Computed values

## MgNi3Si7 (R-3c)
PBEsol results
V/N: 13.2 Å³/atom

## H2Hf2Pb (#164)
rev-vdW-DF2 results
V/N: 14.6 Å³/atom

## ordered Si0.5Sn0.5 (#187)
r2SCAN results
V/N: 27.1 Å³/atom

## GaPtZr (#62)
r2SCAN results
V/N: 17.6 Å³/atom

## BHNi2 (#140)
r2SCAN results
V/N: 7.0 Å³/atom

## layered lithium cobalt oxide, -1.2% biaxial strain in the (0001) plane
PET-OMat-S (machine-learned potential) results
V/N: 8.0 Å³/atom
lab value: unstrained LiCoO2 (R-3m): volume 8.06 Å³/atom (diffraction)

## Ba2CoFeO5 (#28)
r2SCAN results
V/N: 14.4 Å³/atom

## phosphorus pentoxide (#150)
r2SCAN+rVV10 results
V/N: 12.4 Å³/atom
lab value: P2O5 (Pnma): volume 11.69 Å³/atom (diffraction)

## GaLiMg2 (#194)
r2SCAN results
V/N: 19.4 Å³/atom
lab value: GaLiMg2 (Fm-3m): volume 17.72 Å³/atom (diffraction)

## CsCl-type cesium bromide (#221)
AM05 results
V/N: 40.0 Å³/atom

## rock-salt magnesium telluride
PBEsol results
V/N: 25.8 Å³/atom
lab value: MgTe (P63mc): volume 32.42 Å³/atom (diffraction)

## dyscrasite (Ag3Sb) (#25)
PBE results
V/N: 20.2 Å³/atom
lab value: volume 18.69 Å³/atom (diffraction)